Simulation summary

Cs₆Te₂Se (space group Immm) / r2SCAN+rVV10 / energy above hull: 23 meV/atom / cohesive energy: 2.63 eV/atom / density: 3.82 g/cm³ / formation energy with spin-orbit coupling: -1.253 eV/atom
Na₃BiPu₂Se₆ (space group C2/m) / r2SCAN+rVV10 / energy above hull: 0.0 meV/atom / cohesive energy: 3.93 eV/atom / density: 6.49 g/cm³ / formation energy with spin-orbit coupling: -1.422 eV/atom
elpasolite Cs₂NaBiBr₆ / r2SCAN+rVV10 / energy above hull: 8 meV/atom / cohesive energy: 2.97 eV/atom / density: 4.46 g/cm³ / formation energy with spin-orbit coupling: -1.521 eV/atom
PbMnBr6 (space group P-31m) / r2SCAN+U+rVV10 / energy above hull: 167 meV/atom / density: 4.64 g/cm³ / formation energy with spin-orbit coupling: -0.667 eV/atom
Cs₂BaU₂O₇ (space group I4/mmm) / r2SCAN+U / energy above hull: 0.0 meV/atom / density: 7.13 g/cm³
Sr2YCu2CoO7 (space group Ima2) / r2SCAN+U (remark: One compound that might be among its lowest competing phases, Cu3Co21O32 (from the Materials Project, space group R3m, with 56 atoms in its primitive cell), went uncalculated, so the energy above the hull may be too low) / energy above hull: 9 meV/atom
CoMnSeO6 (space group C2/c) / r2SCAN+U / energy above hull: 119 meV/atom / density: 5.59 g/cm³
CuCoZrS₄ (space group Imma) / DFT (r2SCAN) / energy above hull: 71 meV/atom / cohesive energy: 4.69 eV/atom / density: 4.54 g/cm³
CaZnSbH (space group P3m1) / DFT (r2SCAN) / energy above hull: 0.0 meV/atom / cohesive energy: 2.76 eV/atom / density: 4.83 g/cm³ / formation energy with spin-orbit coupling: -0.652 eV/atom
FrBa₂Co₂F₉ (space group R3m) / r2SCAN+U / energy above hull: 24 meV/atom / density: 6.00 g/cm³ / formation energy with spin-orbit coupling: -3.219 eV/atom
BaNd₂O₄ (space group Pnma) / DFT (r2SCAN) (remark: 4f levels left out) / energy above hull: 0.0 meV/atom / density: 6.76 g/cm³
Ga₃PSe₃ (space group Pmn2₁) / DFT (r2SCAN) / energy above hull: 6 meV/atom / cohesive energy: 3.43 eV/atom / density: 4.77 g/cm³
Ho(TeO₃)Cl (space group Pnma) / DFT (r2SCAN) (remark: 4f levels left out) / energy above hull: 0.0 meV/atom / density: 5.40 g/cm³ / formation energy with spin-orbit coupling: -2.352 eV/atom
HfP₂O₇ (space group Pnnm) / DFT (r2SCAN) / energy above hull: 20 meV/atom / cohesive energy: 6.17 eV/atom / density: 3.78 g/cm³ / formation energy with spin-orbit coupling: -2.864 eV/atom; vs experiment: HfP2O7 (Pa-3): density = 4.278 g/cm³ (X-ray)
Tl₂CuRhBr₆ (space group Fm3̄m) / r2SCAN+rVV10 / energy above hull: 46 meV/atom / cohesive energy: 2.99 eV/atom / density: 6.68 g/cm³ / formation energy with spin-orbit coupling: -0.598 eV/atom
Bi₁₂MnO₂₀ (space group C2) / r2SCAN+U / energy above hull: 23 meV/atom / density: 9.00 g/cm³ / formation energy with spin-orbit coupling: -1.244 eV/atom
Na₃LaMn₃O₃(AsO₄)₃ (space group P6₃/m) / r2SCAN+U / energy above hull: 0.0 meV/atom / density: 4.22 g/cm³
Fr₅ClF₄ (space group C2/m) / r2SCAN+rVV10 / energy above hull: 34 meV/atom / density: 6.57 g/cm³ / formation energy with spin-orbit coupling: -2.686 eV/atom
K₅PaSe₅ (space group C2/m) / r2SCAN+rVV10 / energy above hull: 45 meV/atom / cohesive energy: 3.75 eV/atom / density: 3.59 g/cm³ / formation energy with spin-orbit coupling: -1.486 eV/atom
K₂PdBrCl₃ (space group Amm2) / r2SCAN+rVV10 / energy above hull: 1 meV/atom / cohesive energy: 3.25 eV/atom / density: 3.03 g/cm³
ordered Rb₀.₂Na₀.₈I (space group C2/m) / r2SCAN+rVV10 / energy above hull: 20 meV/atom / cohesive energy: 2.76 eV/atom / density: 3.77 g/cm³ / formation energy with spin-orbit coupling: -1.485 eV/atom
LiLa₂RuO₆ (space group P2₁/c) / DFT (r2SCAN) / energy above hull: 0.0 meV/atom / cohesive energy: 5.99 eV/atom / density: 6.51 g/cm³
K₄HBrCl₂ (space group P2/m) / r2SCAN+rVV10 / energy above hull: 27 meV/atom / cohesive energy: 2.96 eV/atom / density: 2.11 g/cm³
rhombohedral SbI3 (space group R-3) / r2SCAN+rVV10 / energy above hull: 0.0 meV/atom / cohesive energy: 2.16 eV/atom / density: 5.07 g/cm³ / formation energy with spin-orbit coupling: -0.352 eV/atom; vs experiment: cohesive energy = 1.73 eV per atom (heats of formation), density = 4.85 g/cm³ (299 K), formation enthalpy = -100 kJ/mol (at 298 K)